First-principles data

formula & symmetry & case & expt. & method & remark & result \\
\hline
BiSF & P63/mmc & - & - & r²SCAN shifted to the HSE06 gap+SOC & - & calculated onset above band gap 0.55 eV; onset of direct absorption at 10 per μm 2.36 eV; direct absorption at 589 nm 2.8 per μm; efficiency of an ideal solar cell 0.5 μm thick by direct absorption 15.4 % \\
double perovskite Sr$_{2}$InNbO$_{6}$ & P2$_{1}$/c, #14 & strontium vacancy & - & r²SCAN with HSE06 band edges & - & transition level below conduction band (+2/+1) 4.43 eV; transition level above valence band (-1/-2) 1.29 eV; transition level below conduction band (-1/-2) 3.98 eV \\
CaAl2As2 & R-3m & - & - & r²SCAN & - & mean phonon frequency (Ca) 168 cm-1; mean phonon frequency (Al) 269 cm-1; mean phonon frequency (As) 159 cm-1 \\
GeO$_{2}$ (101) (P4$_{2}$/mnm)/La$_{2}$Si$_{2}$O$_{7}$ (001) (P2$_{1}$/c) interface & - & - & - & r²SCAN+rVV10 with HSE06 band edges & - & valence offset (film less substrate) -0.276 eV; conduction offset (film less substrate) -3.47 eV \\
K$_{3}$NaTh$_{2}$O$_{6}$ & C2/c, #15 & native oxygen interstitial, under the most favorable growth conditions for the defect & - & r²SCAN with HSE06 band edges & further charges may be stable & formation energy with Fermi level at valence band top (charge 0) 1.28 eV; formation energy with Fermi level at valence band top (charge -1) 4.75 eV; formation energy with Fermi level at valence band top (charge -2) 7.49 eV \\
hexagonal Sb$_{2}$Te & - & -1.6% uniaxial strain parallel to [1$\bar{1}$00] & - & vdW-DF & - & calculated band gap 0.00 eV \\
Tb$_{2}$FeC$_{4}$ & Ibam, #72 & - & - & r²SCAN & - & elastic constant (C11) 313 GPa; elastic constant (C12) 140 GPa; elastic constant (C13) 50.8 GPa; elastic constant (C22) 205 GPa; elastic constant (C23) 67.1 GPa; elastic constant (C33) 356 GPa \\
Cr$_{2}$Co$_{4}$P$_{3}$ & P$\bar{6}$, #174 & - & - & r²SCAN & - & volume 11.2 Å³ per atom \\
LaCuO$_{3}$ (10$\bar{1}$4) (R$\bar{3}$c) on top of Co$_{2}$MnAl (110) (Fm$\bar{3}$m) & - & - & - & r²SCAN+rVV10 & - & work of separation 3.97 J/m²; shortest distance across 1.85 Å; contact potential 0.84 eV \\
Zr3Ru on amorphous HfO2 & - & - & - & r²SCAN with HSE06 band edges & a learned potential made the glass; doubtful & hole barrier 4.419 eV \\
YAsO3 & R3m & at 300 K & - & r²SCAN & - & frequency below which heat is carried in 100 nm grains (50%) 66 cm-1; frequency below which heat is carried in 100 nm grains (90%) 126 cm-1 \\
ZnBeSe$_{2}$ & Pmn2$_{1}$, #31 & - & - & GW (G0W0 from r²SCAN) & - & calculated band gap 3.89 eV \\
hexagonal perovskite RbNiCl$_{3}$ & - & - & - & r²SCAN+U & - & field gradient Vzz (Rb) 1.98 ×10²¹ V/m²; field gradient's asymmetry (Rb) 0.00; quadrupole coupling size (Rb) 6.40 MHz; highest NQR line (Rb) 3.20 MHz; field gradient Vzz (Ni) 0.21 ×10²¹ V/m²; field gradient's asymmetry (Ni) 0.02 \\
Pa$_{2}$O$_{4}$S & R$\bar{3}$m, #166 & - & - & r²SCAN & - & electron density of states mass 13 m_e; effective density of conduction states at 300 K 1.1e+21 per cm³; distance to the next conduction band 0.04 eV; hole mass 0.97 m_e; hole density of states mass 2.3 m_e; effective density of valence states at 300 K 8.5e+19 per cm³ \\
Ge$_{5}$STe$_{4}$ & Imm2, #44 & - & - & LDA & doubtful & mean electron mass 0.23 electron masses \\
Zn$_{2}$Sn$_{2}$AsP$_{3}$ & C2, #5 & oxygen atom occupying a phosphorus lattice site, Wyckoff site 2b, x = 0, y = 0.78, z = 0.5, growth conditions minimizing the defect formation energy & - & r²SCAN with HSE06 band edges & further charges may be stable & formation energy with Fermi level in mid gap 2.05 eV \\
CuAu-ordered CuInSe$_{2}$ & - & - & CuInSe2 (I-42d): volume = 24.24 Å³/atom (diffraction) & N12 & - & volume 24.3 Å³ per atom \\
AlAs$_{0.25}$P$_{0.75}$–In$_{0.25}$Al$_{0.75}$As$_{0.1875}$P$_{0.8125}$ heterointerface, (001) orientation, at the in-plane lattice constant of AlAs$_{0.25}$P$_{0.75}$ & - & - & - & HSE06+SOC & - & electron barrier from the first layer into the second 0.091 eV; hole barrier from the first layer into the second -0.192 eV; calculated first layer's gap 2.113 eV; calculated second layer's gap 2.012 eV \\
Re$_{2}$OBr$_{8}$ & P$\bar{1}$, #2 & - & - & r²SCAN+rVV10 & - & states at the Fermi level 0.20 per eV per atom \\
YZrZn$_{2}$ & P4/mmm, #123 & - & - & r²SCAN & - & resistivity from phonons at 300 K (in the basal plane) 49.45 μΩ cm; resistivity from phonons at 300 K (along c) 91.65 μΩ cm; electron-phonon coupling constant λ 0.419; electrons' mean free path at 300 K 3.373 nm \\
CaAgSeI & R$\bar{3}$m, #166 & - & - & HSE06+D3 & - & lowest optical phonon at the zone centre (negative if imaginary) 28.85 cm⁻¹ \\
Ag$_{2}$MgF$_{4}$ & Cmmm, #65 & - & - & r²SCAN & - & mean electron mass 0.54 electron masses \\
In$_{2}$GeSe & I$\bar{4}$2d, #122 & - & - & r²SCAN & - & electronic permittivity by r2SCAN 13.59 \\
Zr$_{4}$InC$_{2}$Se & P$\bar{6}$m2, #187 & - & - & r²SCAN & - & reflectance (450 nm) 38 %; reflectance (550 nm) 50 %; reflectance (633 nm) 50 %; reflectance (650 nm) 50 % \\